HSE06 predicts that tetragonal Ag2TlPO4 (I-42m, tetragonal) has a volume of 15.3 Å^3/atom.
r2SCAN predicts that monoclinic Y5Te (Cm, monoclinic) has a saturation magnetization of 0.002 T and a spin polarisation P(E_F) of -24 %.
EV93 gives P substituting for O in rock-salt BaO (Fm-3m) (1 in 16) a cell spin magnetic moment of 0.993 μ_B and a maximum spin magnetic moment on a single atom of 0.283 μ_B.
r²SCAN+rVV10 gives a film of trigonal HfSe2(0001) on tetragonal MgH2(110) a work of separation per unit area of 0.23 J/m2, a minimum interfacial distance of 2.70 Å and an interface dipole barrier of -0.14 eV.
r2SCAN predicts that the (331) half-Heusler TaRhSn surface (top layer Sn, then Rh and, on the other side, top layer Ta, then Rh) has an avg. surface energy γ_s of 2.30 J/m2 and a tensile surface stress averaged over both faces and all in-plane directions of 1.5 N/m.
r2SCAN gives orthorhombic K3HF2 (Immm, orthorhombic) a volume of 19.7 Å^3/atom.
r²SCAN + SOC predicts that valence-band holes in orthorhombic RuBr3 (Pmmn, orthorhombic) (remark: The undoped crystal's own electrons and holes change the coefficient by 10 μV/K or more up to 10²⁰ per cm³ at 300 K, up to 10²¹ at 600 K and up to 10²¹ at 900 K, and the second set's often at heavier doping and lower temperature too. Those values, of which some even have their sign reversed, hang on the gap, and on giving electrons and holes the same relaxation time. r2SCAN usually makes a gap too narrow. HSE06 gives these bands a gap of 1.11 eV; The holes are so heavy that they may hop rather than move in bands, which the calculation assumes) has a maximum S²σ/τ at 300 K of 14 ×10¹⁰ W/(m K² s), a maximum S²σ/τ at 600 K of 10 ×10¹⁰ W/(m K² s) and a maximum S²σ/τ at 900 K of 0.64 ×10¹⁰ W/(m K² s).
HSE06 predicts that tetragonal Cs2SrF4 (I4/mmm, tetragonal) ((001) in-plane biaxial strain of +1%, no out-of-plane cell relaxation) has a calculated energy band gap of 7.53 eV.
r²SCAN with HSE06 band edges predicts that N replacing O (N_O) in rhombohedral Li2TaNbO6 (R3, rhombohedral) (9b position, fractional coordinates 0.05, 0.7, 0.28) has an emission FWHM at 300 K for electron capture in charge state 0 of 0.72 eV.
r2SCAN predicts that tetragonal CaNi4P2 (P42/mnm, tetragonal) has a L* value of 77, a CIELAB a* (+ red, − green) of 0.00, a CIE 1976 b* coordinate of 5 and a colour coordinate C* (CIELAB) of 5.
r2SCAN predicts that monoclinic IrO2F (Cc, monoclinic) has a shear elastic modulus of 62.3 GPa, a modulus of elasticity in tension of 148 GPa, a lateral contraction ratio ν of 0.19, a crystal density of 8.79 g/cm^3, an inverse volume compressibility of 74.4 GPa and a universal anisotropy index A^U of 5.0.
HSEsol predicts that cubic Laves phase HfZn2 has a volume of 16.0 Å^3/atom. In the lab, HfZn2 (Fd-3m) shows a volume of 16.34 Å³/atom (diffraction).
r2SCAN gives trigonal PdAuIn2 (P-3m1, trigonal) a volume of 21.3 Å^3/atom.
MACE-MPA-0 (machine-learned potential) gives cubic TiMo2 (Fd-3m, cubic) (remark: without LO-TO splitting) a highest phonon wavenumber at q = 0 (without LO–TO splitting) of 246 cm-1.
r2SCAN gives orthorhombic Pd3Pt3Zn2 (Pmmm, orthorhombic) a calculated E_gap with SO coupling of 0.00 eV.
PET-MAD-S 1.6 (machine-learned potential) predicts that hexagonal Rb2Ag2SeTe (P-6m2, hexagonal) (-3% (10-10) biaxial strain) has a volume of 30.8 Å^3/atom.
r²SCAN+U gives tetragonal MnF3 (P42/mnm, tetragonal) a magnetic moment per atom of 0.00 Bohr magnetons per atom.
HSE06 predicts that rhombohedral NiB4 (R-3m, rhombohedral) has a lowest zone-centre optic mode frequency (negative when imaginary) of 286.1 cm-1.
evGW@r²SCAN gives monoclinic Ba2SrZnS4 (P2/m, monoclinic) a calculated energy band gap of 3.13 eV.
r²SCAN+rVV10 predicts that orthorhombic SrSc2Te4 (Pnma, orthorhombic) has an electron density-of-states effective mass of 0.73 m_0, a hole density-of-states effective mass of 0.68 m_0, a minimum CB to CB+1 separation ΔE_min around the CBM of 0.13 eV, an effective electron mass m_n* in the direction of lowest mass of 0.29 m_0, a largest principal value of the conduction-band effective mass tensor of 1.46 m_0 and a splitting between the spin-up and spin-down conduction band minima of 0.00 eV.
r²SCAN+rVV10 predicts that monoclinic PtSnS4 (P2/m, monoclinic) has an elastic stiffness constant C46 of -5.1 GPa.
r²SCAN+rVV10 predicts that rhombohedral Rb3NbPoSe3 (R3m, rhombohedral) has a Nb–Se nearest-neighbor distance of 2.40 Å, a Nb–Po nearest-neighbor distance of 2.77 Å and a Rb–Se nearest-neighbor distance of 3.47 Å.
r2SCAN predicts that orthorhombic Y2NiSn4 (Amm2, orthorhombic) has a reflectivity (450 nm) of 50 %, a reflectivity (550 nm) of 53 %, a reflectivity (633 nm) of 56 % and a reflectivity (650 nm) of 56 %.
r2SCAN gives the (100) orthorhombic Y2P4O13 surface (C2221, orthorhombic) (top layer a half layer of O, then 2 O, from the bulk band edges) a surface IP of 8.81 eV.